DFT results

Compound, Symmetry, System, Functional, Remark, Result, experiment
Ta4Rh4As3P, Pm, -, WC, -, calculated band gap 0.00 eV, -
Na2Os2Sb5, Fmmm, NSP calculation, DFT-r2SCAN, -, density 7.44 g/cm³; cohesive energy 3.38 eV/atom; states at Fermi level 0.604 per eV per atom, -
GdTa3O9, P21/m, -, DFT-HSE06, without scattering by spins, lattice thermal conductivity along a at 300 K by the Boltzmann equation in HSE06 3.86 W/(m K); lattice thermal conductivity along b at 300 K by the Boltzmann equation in HSE06 6.75 W/(m K); lattice thermal conductivity along c at 300 K by the Boltzmann equation in HSE06 3.38 W/(m K); mean lattice thermal conductivity with one isotope of each element at 300 K by the Boltzmann equation in HSE06 4.67 W/(m K); lattice thermal conductivity in its best direction at 300 K by the Boltzmann equation in HSE06 6.75 W/(m K), -
Nb4C3S, P63/mmc, -, DFT-r2SCAN, -, states at the Fermi level 0.34 per eV per atom, -
Sr2CuRuO6, I4/m, -, r2SCAN+U, -, colour CIELAB (L*) 61; colour CIELAB (a*) -2; colour CIELAB (b*) 0.00; colour CIELAB (C*) 3, -
Ac3N2Cl3, Cmcm, -, r2SCAN+rVV10, -, energy of formation -2.24 eV/atom, -
AgHg2AlO4, I-42m, -, DFT (LDA), -, lowest optical phonon at the zone centre (negative if imaginary) -39.72 cm⁻¹, -
Nd5Si3C, P63/mcm, -, DFT-r2SCAN, -, mean interband ε2 from 800 to 2500 nm 23, -
Si3C, P-4m2, CB electrons, r2SCAN with spin–orbit coupling, "The undoped crystal's own electrons and holes change the coefficient by 10 μV/K or more up to 10²⁰ per cm³ at 300 K, up to 10²⁰ at 600 K and up to 10²¹ at 900 K, and the second set's often at heavier doping and lower temperature too. Those values, of which some even have their sign reversed, hang on the overlap, and on giving electrons and holes the same relaxation time. r2SCAN can close a real gap. HSE06 gives these bands no gap", Seebeck coefficient at 900 K (doping 1e+18 per cm³) 50 μV/K; Seebeck coefficient at 900 K (doping 1e+19 per cm³) 49 μV/K; Seebeck coefficient at 900 K (doping 1e+20 per cm³) 37 μV/K; Seebeck coefficient at 900 K (doping 1e+21 per cm³) -46 μV/K, -
Mn3Si, Fm-3m, -, HISS, -, calculated band gap 0.00 eV, "band gap 0 eV (a metal, no gap)"
"a-Se-Ge-Te (33 at.% Ge and 14 at.% Te, balance Se)", -, -, r2SCAN+rVV10, a learned potential made the glass, density 4.50 g/cm³, -
(110) Li2FeBr4 surface, Cmmm, "outermost layer half a plane of Li, subsurface 2 Br", r2SCAN+U, -, surface energy 0.18 J/m2, -
CsCl-type rubidium iodide, -, -, r2SCAN+rVV10 shifted to the HSE06 gap, -, onset of direct absorption at 10 per μm 5.59 eV; direct absorption at 589 nm 0.00 per μm; efficiency of an ideal solar cell 0.5 μm thick by direct absorption 0.0 %, -
(100) Pd5Au4Ag2 surface, P-1, film thickness 9.5 Å, DFT-r2SCAN, -, mean distance to the nearest neighbour 2.757 Å; distance between the film's outermost nuclei 8.902 Å; shortest distance between two atoms 2.726 Å, -
BiAuOS, C2/m, holes, HSE06 with spin–orbit coupling, -, Seebeck coefficient at 900 K (doping 1e+18 per cm³) 49 μV/K; Seebeck coefficient at 900 K (doping 1e+19 per cm³) 82 μV/K; Seebeck coefficient at 900 K (doping 1e+20 per cm³) 169 μV/K; Seebeck coefficient at 900 K (doping 1e+21 per cm³) 69 μV/K, -
Mg3MoN4, Pmn21, -, DFT-r2SCAN, -, "rms displacement at 298 K (N, a) 0.072 Å; rms displacement at 298 K (N, b) 0.073 Å; rms displacement at 298 K (N, c) 0.080 Å", -
(103) Ge4Si5O18 surface, C2/c, -, DFT-r2SCAN, -, surface ionization energy 8.37 eV, -
a-TeO2, -, "antimony substituting for tellurium (Sb_Te), mean over sites, Fermi level at the valence band's top, against rhombohedral Sb and trigonal Te", DFT-r2SCAN, the same calculation in HSE06 failed its lab check; a learned potential made the glass, formation energy (charge +1) -1.68 eV; formation energy (charge 0) 0.02 eV; formation energy (charge -1) 0.55 eV, -
Co5PdNi6, Cmmm, "neutral missing cobalt atom (v_Co) (site 1 of 3), 36-atom cell, μ_i = μ_i(pure element)", DFT-r2SCAN, -, defect formation energy 1.91 eV, -
dicalcium germanide, Pnma, -, r2SCAN with spin–orbit coupling, "The undoped crystal's own electrons and holes change the coefficient by 10 μV/K or more up to 10¹⁸ per cm³ at 600 K and up to 10¹⁹ at 900 K, and the second set's often at heavier doping and lower temperature too. Those values, of which some even have their sign reversed, hang on the gap, and on giving electrons and holes the same relaxation time. r2SCAN usually makes a gap too narrow. HSE06 gives these bands a gap of 0.74 eV", "undoped Seebeck coefficient (c, 300 K) -471 μV/K; undoped Seebeck coefficient (c, 600 K) -335 μV/K; undoped Seebeck coefficient (c, 900 K) -312 μV/K", -
Ti8GaC4, C2/m, "manganese substituting for titanium (Mn_Ti) (site 2 of 2), on 1 of 16 sublattice sites", DFT-r2SCAN, -, lattice constant a 14.79 Å; lattice constant b 3.087 Å; lattice constant c 10.53 Å; mean distance from the doped site to its 3 nearest neighbours 1.934 Å; change in volume per atom -1.839 %, -
Li2BaGeS4, I-42m, -, DFT-r2SCAN, -, mean electron mass 0.46 m_e, -
I4/mmm NbPd3 (001)/Fm-3m TaN (100), -, -, r2SCAN+rVV10, -, work of separation 3.48 J/m²; shortest distance across 2.10 Å; contact potential 1.67 eV, -
RbTaMoO6, Imma, -, DFT-r2SCAN, -, distance to the next valence band 0.00 eV, -
In2Te2S, Imm2, at 600 K, r2SCAN+rVV10, -, lattice thermal conductivity within one 100 nm grain (a) 1.4 W/(m K); lattice thermal conductivity within one 100 nm grain (b) 0.97 W/(m K); lattice thermal conductivity within one 100 nm grain (c) 0.59 W/(m K), -
Ag3Ga6Al, P-3m1, -, DFT-r2SCAN, -, states at the Fermi level per eV per atom of its element (Ag 4d) 0.055; states at the Fermi level per eV per atom of its element (Ga 4s) 0.092; states at the Fermi level per eV per atom of its element (Ga 4p) 0.24; states at the Fermi level per eV per atom of its element (Al 3p) 0.16, -
ZnMn3O7, R-3, -, r2SCAN+U+rVV10 shifted to the HSE06 gap, -, refractive index at 589 nm (across c) 2.60; refractive index at 589 nm (along c) 2.24, -
W2Ni3Ir4, C2/m, -, DFT-r2SCAN, -, permittivity at 633 nm (ε1) 5.6; permittivity at 633 nm (ε2) 32, -
hexagonal InFeO3, P63/mmc, -, MACE-MPA-0 (machine-learned potential), not the ground state, lowest optical phonon at the zone centre (negative if imaginary) 74.28 cm⁻¹, -
chalcopyrite silver selenogallate, -, -, HSE06 with spin–orbit coupling, -, "undoped Seebeck coefficient (a, 900 K) -570 μV/K; undoped Seebeck coefficient (c, 900 K) -569 μV/K", -
CsInH4, I41/amd, -, DFT-r2SCAN, the crystal is unstable, mean energy to give off all its H2 0.20 eV per molecule, -
WFe4Zn, F-43m, -, DFT-r2SCAN, -, states at the Fermi level per eV per atom of its element (W 5d) 0.60; states at the Fermi level per eV per atom of its element (Fe 3d) 0.55; states at the Fermi level per eV per atom of its element (Zn 3d) 0.014, -